Simulation summary

Ti6RhGa (space group Amm2) by r2SCAN => relative change in magnetic moment per unit volumetric strain, (dM/M)/(dV/V) 2.01, bulk modulus B 128 GPa
PrScPt4 (space group F-43m) by r2SCAN => formation enthalpy -1.04 eV/atom
rhombohedral Ti₃Nb₂Al₂ (0001) (space group R3̄m), 20.0 Å thick film by HSE06 (remark: doubtful: it includes the strain energy of another functional's geometry) => specific surface energy 2.53 J/m^2
NaHf8Cu4Si8As4Te2Se2Cl (space group I4/mmm) by r2SCAN+rVV10 => formation enthalpy -0.84 eV/atom
magnesium scandium selenide spinel by r2SCAN+rVV10 => atomic volume 24.6 A^3/atom
Sr2Zn2Sb3 (space group C2/m), Sb 3d core level, reference: antimony, in space group 166 by r2SCAN => binding energy below the valence band edge 527.63 eV, core-level binding energy shift -0.57 eV, core-level shift in the initial-state approximation -0.93 eV, screening contribution to the core-level shift 0.36 eV
cubic BeHg₃S₄ (space group P4̄3m) by PBEsol => average electron effective mass 0.09 m_0
LaY7O12 (space group C2/c), interstitial Y by HSE06 (remark: further charges may be stable) => (-1/-2) defect level above the top of the valence band 5.08 eV, (-1/-2) defect level below the bottom of the conduction band 0.49 eV, (-2/-3) defect level above the top of the valence band 5.47 eV, (-2/-3) defect level below the bottom of the conduction band 0.10 eV
tetragonal ordered Hf₀.₂Zr₀.₈N (space group I4/m) by r2SCAN => shear elastic modulus 158 GPa, Young's modulus E 396 GPa
chalcopyrite silver gallium sulfide (space group I4̄2d) by r2SCAN => c33 79.2 GPa, c44 24.0 GPa, c66 33.0 GPa; vs lab value: C33 = 75.8 GPa (tetragonal, single crystal, 298 K), C44 = 24.9 GPa (average of published measurements), C66 = 31.4 GPa (average of published measurements)
Hf5Ge3B (space group P63/mcm) by r2SCAN => ħω_p 2.77 eV, vF,rms 2.91 ×10⁵ m/s, interconnect figure of merit ρλ 20.7 ×10⁻¹⁶ Ω m², ωp,min 2.22 eV, largest intraband plasma frequency 3.62 eV, electrical resistivity times electron mean free path (ρ·λ) for transport along the best axis 12.8 ×10⁻¹⁶ Ω m²
trigonal Cs₂GdYO₄ (space group P3̄m1) by r2SCAN => Curie-Weiss temperature θCW -24 K
monoclinic LaTaO4 (space group P21/c), at 600 K by r2SCAN => cubic anharmonic force as a percentage of the harmonic force at classical thermal displacements 20, percentage of the inverse lifetime of heat-carrying phonons due to four-phonon collisions 15, percent of lattice heat conduction due to interband phonon tunneling 43
tetragonal FeNi₅As (space group P4/mmm) by r2SCAN => g(EF) 0.31 per eV per atom
orthorhombic CePtH (space group Cmcm) by r2SCAN => ħω_p 2.65 eV, vF,rms 2.52 ×10⁵ m/s, interconnect figure of merit ρλ 22.6 ×10⁻¹⁶ Ω m², ωp,min 2.39 eV, largest intraband plasma frequency 2.91 eV, electrical resistivity times electron mean free path (ρ·λ) for transport along the best axis 19.3 ×10⁻¹⁶ Ω m²
rhombohedral TiNiSi₄ (space group R3̄m), uniaxial [112̄0] strain of +0.75% by r2SCAN => c 22.68 Å, mass per unit volume 4.133 g/cm³, mean nearest-neighbour distance 2.353 Å, smallest first-neighbour distance of silicon 2.272 Å, distance from Si to its farthest first-shell neighbor 2.976 Å, mean transverse strain ε_trans -0.214 %